With PBEsol, we obtain for Li$_{2}$AcAlTeSe$_{2}$S in P1 a static relative permittivity of 14.8.

Calculations on LaY$_{2}$TaO$_{7}$ in Cmcm with r2SCAN yield a static relative permittivity of 28.2.

With HSE06, we obtain for Mg$_{2}$GeSiN$_{4}$ in Pmn2$_{1}$ a static relative permittivity of 8.3.

With r²SCAN and r²SCAN+rVV10, we obtain for InAlAs$_{2}$ in R3m a static relative permittivity of 12.2.

With r²SCAN+D3, we obtain for rhombohedral Bi2Te3 in R-3m a static relative permittivity of 74.6. In the lab, it shows a static permittivity of 75 (along c).

With r2SCAN, we obtain for Ra$_{2}$SrS$_{3}$ in Immm a static relative permittivity of 14.0.

Calculations on K$_{2}$ThSnSe$_{3}$S in Pm with PBEsol yield a static relative permittivity of 18.9.

Calculations on ScNbSi$_{2}$O$_{8}$ in I-4m2 with r2SCAN yield a static relative permittivity of 14.4.

Calculations on C2H9N4NaO3S in P-1 with r²SCAN and r²SCAN+rVV10 yield a static relative permittivity of 4.2.

With r2SCAN, we obtain for Mg2SnO4 in Pbam a static relative permittivity of 10.2. As measured, Mg2SnO4 (alloy, Fd-3m) has a static permittivity of 7.6 (microwave cavity).

Calculations on ScO2 in C2/m with r2SCAN yield a static relative permittivity of 12.6.

Calculations on RbBaSrO$_{6}$I in R3 with r2SCAN yield a static relative permittivity of 9.7.

With r²SCAN+rVV10 and HSE06, we obtain for AgBi$_{2}$F$_{12}$ in P-1 a static relative permittivity of 6.1.

With r2SCAN, we obtain for CsCN in Pmmn a static relative permittivity of 4.9.

Calculations on Al$_{4}$S$_{4}$TeSe in Imm2 with r2SCAN yield a static relative permittivity of 6.9.

With r²SCAN and r²SCAN+rVV10, we obtain for CuAu-ordered CuAlSe$_{2}$ in P-4m2 a static relative permittivity of 8.6. In experiments on CuAlSe2 (I-42d), the static permittivity is 8.28 (in the basal plane, polarised infrared reflectivity).

Calculations on Cs$_{2}$AgBiBr$_{6}$ in Fm-3m (at 1.5 GPa) with PBEsol yield a static relative permittivity of 13.3.

Calculations on CsAuF$_{6}$ in R-3 with r2SCAN yield a static relative permittivity of 4.4.

Calculations on SrTi$_{4}$O$_{8}$ in P-1 with r²SCAN+U and HSE06 yield a static relative permittivity of 24.1.

With r2SCAN, we obtain for LuBiO3 in R-3 a static relative permittivity of 28.1.

Calculations on BaLaAgSeS$_{2}$ in Cmcm with r²SCAN and r²SCAN+rVV10 yield a static relative permittivity of 14.9.

Calculations on Na$_{2}$SnTeO$_{6}$ in P2$_{1}$/c with r2SCAN yield a static relative permittivity of 12.1.

With r2SCAN, we obtain for Cu2ZnSnSeS3 in P1 a static relative permittivity of 12.7.

With r2SCAN, we obtain for LiI in Fm-3m a static relative permittivity of 18.8. Experimentally, it has a static permittivity of 16.85.

Calculations on AgPS3 in C2/m with r2SCAN yield a static relative permittivity of 8.4.

With r²SCANh, we obtain for Ba$_{4}$Ti$_{3}$O$_{10}$ in Fmm2 a static relative permittivity of 35.0.

With PBEsol+D3(BJ), we obtain for Ag$_{2}$CuGaF$_{6}$ in C2/m (remark: doubtful) a static relative permittivity of 8.2.

Calculations on CsCl in P6$_{3}$/mmc with r2SCAN yield a static relative permittivity of 5.5. As measured, CsCl (CsCl structure, Pm-3m) has a static permittivity of 6.89 (200 K).

With PBEsol, we obtain for Ca$_{3}$SbCl$_{3}$ in Pm-3m a static relative permittivity of 19.8.

With PBEsol, we obtain for Ga$_{6}$ScAlO$_{12}$ in R-3 a static relative permittivity of 20.6.

With PBEsol, we obtain for SrAl2O4 in Pnma a static relative permittivity of 12.6.

With r2SCAN, we obtain for Na$_{2}$AcYTe$_{3}$S in Pm a static relative permittivity of 13.7.